r²SCAN+rVV10 predicts that ThI2Cl2 (space group I41md) has a volume of 33.7 Å³ per atom.

PET-MAD-S 1.6 (machine-learned potential) predicts that 2H-carborundum (space group P63mc) has a volume of 10.4 Å³ per atom. Measurements on it find a volume of 10.34 Å³/atom (diffraction).

PET-OMat-S (machine-learned potential) predicts that ordered Ga0.5Al0.5Sb (space group P-4m2) has a volume of 30.1 Å³ per atom.

r²SCAN+rVV10 gives NaHgO (space group I4/mmm) a volume of 17.4 Å³ per atom.

HSE predicts that Tl2ZnF4 (space group I4/mmm) has a volume of 17.6 Å³ per atom.

r²SCAN predicts that Ba2PtIrN2 (space group Pmmm) has a volume of 20.8 Å³ per atom.

HSE gives Ba2CdH6 (space group I4/mmm) a volume of 14.9 Å³ per atom.

r²SCAN gives MgCu2 (space group P6/mmm) a volume of 14.0 Å³ per atom. In experiments on MgCu2 (Fd-3m), the volume is 14.42 Å³/atom (diffraction).

r²SCAN predicts that NaGaGe (space group P4/nmm) has a volume of 21.4 Å³ per atom.

LDA predicts that NaAsCO (space group R3m) has a volume of 25.7 Å³ per atom.

r²SCAN predicts that ScMg2NbC (space group P3m1) has a volume of 18.4 Å³ per atom.

GGA-PBE gives ScPtSi (space group Pnma) a volume of 16.8 Å³ per atom.

GGA-PBEsol gives kotulskite (palladium monotelluride) (space group P63/mmc) (at 3 GPa) a volume of 20.5 Å³ per atom. In the lab, PdTe (P63/mmc) at ambient pressure shows a volume of 21.17 Å³/atom (diffraction).

GGA-PBE predicts that KSbSe2 (space group P2/c) has a volume of 34.6 Å³ per atom. In the lab, KSbSe2 (P-1) shows a volume of 30.48 Å³/atom (diffraction).

r²SCAN+rVV10 predicts that Rb5I3BrCl (space group R3m) has a volume of 43.9 Å³ per atom.

r²SCAN predicts that tetragonal zirconium(II) hydride (at 8 GPa) has a volume of 8.7 Å³ per atom. As measured, ZrH2 (I4/mmm) at ambient pressure has a volume of 9.09 Å³/atom (diffraction).

r²SCAN predicts that AuGaSiSe4 (space group I-4) has a volume of 25.0 Å³ per atom.

r²SCAN gives K2VO2(BO3) (space group Pm) a volume of 13.4 Å³ per atom.

r²SCAN gives TlCo4S4 (space group I4/m) a volume of 18.8 Å³ per atom.

GGA-PBEsol gives ordered Sc0.5Al0.5N (space group R-3m) a volume of 9.8 Å³ per atom.

r²SCAN+rVV10 gives KBr3 (space group Pbcn) a volume of 34.2 Å³ per atom.

r²SCAN gives ordered MoSb0.5P0.5 (space group P-6m2) a volume of 16.8 Å³ per atom.

r²SCAN gives AgZn3 (space group P63/mmc) a volume of 14.8 Å³ per atom.

r²SCAN gives WReAl2 (space group Pmma) a volume of 14.7 Å³ per atom.

revTPSS gives Sc2InN3 (space group P-3m1) a volume of 11.9 Å³ per atom.

r²SCAN+U predicts that Sr3Cr4O7 (space group I4/mmm) has a volume of 14.0 Å³ per atom.

r²SCAN+rVV10 predicts that stannous chlorofluoride (space group Pnma) has a volume of 23.0 Å³ per atom. Experimentally, it has a volume of 22.59 Å³/atom (diffraction).

r²SCAN predicts that Na2SiAs2 (space group Ibam) has a volume of 23.9 Å³ per atom.

GGA-PBEsol predicts that ZrTi2C3 (space group P-3m1) has a volume of 10.8 Å³ per atom.

r²SCAN gives vanadium(III) nitride (space group P-62m) a volume of 9.2 Å³ per atom. In experiments on VN (Fm-3m), the volume is 8.77 Å³/atom (diffraction).

r²SCAN predicts that Be4Cr3N7 (space group R3) has a volume of 8.9 Å³ per atom.

GGA-PBE gives Hf2Ta2O9 (space group P-1) a volume of 12.0 Å³ per atom.